We ran SCAN+rVV10 on Ta2Cr3C2N3 [P3m1] and found that its volume per atom is 9.3 Å³/atom.

When mercury indium uranium iodide (HgIn2UI6) [P1] is calculated with r2SCAN+U, the volume per atom is 45.3 Å³/atom.

When Sr4CaMn2O6S2 [P-4m2] is calculated with DFT-r2SCAN, the volume per atom is 16.8 Å³/atom.

We ran r2SCAN+rVV10 on CdIn2SnAs4 [I-4] and found that its volume per atom is 28.1 Å³/atom.

When Ga6N3P2As [Pm] is calculated with SevenNet-0 (machine-learned potential), the volume per atom is 16.8 Å³/atom.

We ran DFT-PBEsol on barium strontium lead telluride (Ba2SrPbTe4) [P2/m] and found that its volume per atom is 38.3 Å³/atom.

We ran r2SCAN+rVV10 on Y6TeO12 [R-3] and found that its volume per atom is 13.5 Å³/atom.

We ran DFT-r2SCAN on K2Dy(CO3)(PO4) [P21/m] and found that its volume per atom is 16.6 Å³/atom.

We ran DFT-r2SCAN on In2SnGeGa2Te6 [Amm2] and found that its volume per atom is 28.8 Å³/atom.

When Fe2Ni12InGa [I4/mmm] is calculated with DFT-PBEsol, the volume per atom is 11.2 Å³/atom.

As measured, LaGaO3 (Pnma) has a volume of 11.78 Å³/atom (diffraction). When orthorhombic LaGaO3 [Pnma] is calculated with B3LYP, the volume per atom is 12.2 Å³/atom.

We ran DFT-r2SCAN on Ge7C9 [P3m1] and found that its volume per atom is 11.4 Å³/atom.

We ran DFT-PBEsol on calcium bismuth chloride (Ca2BiCl) [R-3m] and found that its volume per atom is 29.7 Å³/atom.

When LaCu2Al5 [Immm] is calculated with DFT-r2SCAN, the volume per atom is 17.5 Å³/atom.

We ran DFT-r2SCAN on TlNbO4 [P2/c] and found that its volume per atom is 12.8 Å³/atom.

When Al3B2As5 [I-4m2] is calculated with DFT-PBEsol, the volume per atom is 18.8 Å³/atom.

We ran DFT-r2SCAN on ordered Zn0.5Cd0.5O [P4/mmm] ([001] axis strained uniaxially by +3.6%) and found that its volume per atom is 11.7 Å³/atom.

When Ba2RhPt [Amm2] is calculated with DFT-r2SCAN, the volume per atom is 31.0 Å³/atom.

In the lab, BiNbO4 (Pnna) shows a volume of 13.83 Å³/atom (diffraction). We ran r2SCAN+rVV10 on bismutocolumbite (bismuth niobate) and found that its volume per atom is 13.8 Å³/atom.

When barium osmium oxide (BaOsO3) [Pm-3m] is calculated with DFT-r2SCAN, the volume per atom is 13.1 Å³/atom.

We ran r2SCAN+U on NaLi3CoTeO6 [C2] and found that its volume per atom is 9.9 Å³/atom.

When rubidium thallium sulfide (RbTlS) [P3m1] is calculated with DFT-HSE06, the volume per atom is 35.3 Å³/atom.

We ran DFT (LDA) on sodium zirconium oxide (NaZrO3) [C2/m] and found that its volume per atom is 12.8 Å³/atom.

We ran DFT-r2SCAN on Zr5W intermetallic [Cm] and found that its volume per atom is 21.9 Å³/atom.